Calculated properties

In experiments on unstrained CuVO3 (Im-3), a = 7.248 Å (polycrystal). DFT (r2SCAN) predicts that CuVO3 (Im-3) ((111) biaxial strain, ε = +0.8%) has a lattice constant a of 7.233 Å, a density ρ of 5.706 g/cm³, a mean NN distance of 1.942 Å, a shortest Cu nearest-neighbour distance of 1.951 Å, a longest Cu–X distance (X = first-shell neighbor) of 2.576 Å and an out-of-plane strain normal to (111) of -0.788 %.

r²SCAN+rVV10 and r²SCAN gives molybdenum difluoride dioxide (MoO2F2) (Pmc2_1) a most intense Raman peak of 893 cm⁻¹, an area fraction of the most intense Raman line in per cent of 44, a scattering efficiency per unit path length and solid angle of the strongest Raman peak of 600 ×10⁻⁹ per cm per sr, a differential Raman cross section per unit volume summed over all lines of 1400 ×10⁻⁹ per cm per sr and a mean ε∞ of 2.55.

r²SCAN with HSE06 band edges gives a tin antisite on the tantalum site (SnTa) in thoreaulite (SnTa2O6) (remark: further charges may be stable) a (0/1-) defect level above the top of the valence band of 0.61 eV and a (0/1-) defect level below the bottom of the conduction band of 2.42 eV.

DFT (r2SCAN) predicts that Sc3Ge2 (R-3) has an incompressibility of 80 GPa.